Measured properties

| composition | volume of the conventional unit cell [Å³], measured |
|---|---|
| B13P2 (R-3m, hexagonal axes, Z = 3) | 367.5 |
| K3TlAu5 (Imma, 36 atoms per cell, 293 K, diffraction) | 929.5 |
| CuAlTe2 (chalcopyrite, I-42d, 16 atoms per cell, 300 K, X-ray powder diffraction) | 432.5 |
| LuTaO4 (P2/c, 12 atoms per cell, diffraction) | 143.1 |
| CuY3GeSe7 (hexagonal, P63, 24 atoms per cell) | 549.7 |
| Sc2W3O12 (Pbcn, 68 atoms per cell, 11 K, diffraction) | 1237 |
| Dy4Si3S12 (P21/c, 76 atoms per cell, 293 K, diffraction) | 1712 |
| CaPtSi (LaIrSi type, P213, 12 atoms per cell) | 252.4 |
| NaYO2 (C2/c, 32 atoms per cell, diffraction) | 435.7 |
| MnGa2O4 (spinel, Fd-3m, Z = 8, slightly oxidised sample, light yellow-brown) | 605.7 |
| Ca3Mn2O7 (Ruddlesden-Popper n=2, polar orthorhombic A2_1am, Cmc21, Z = 4, ceramic, 207 K, A2_1am setting, powder XRD) | 531.7 |
| Fe2TiAl (L2_1, Fm-3m, Z = 4) | 203.2 |
| NdNi4Si (Cmmm, Z = 2, polycrystal, 298 K, powder X-ray diffraction) | 169.3 |
| ZnBaNd2S5 (tetragonal, I4/mcm, 36 atoms per cell) | 836.6 |
| B5H9 (I4mm, Z = 2, diffraction) | 275.8 |
| CuC5N4H10Cl2 (P-1, 44 atoms per cell, 293 K, diffraction) | 504.5 |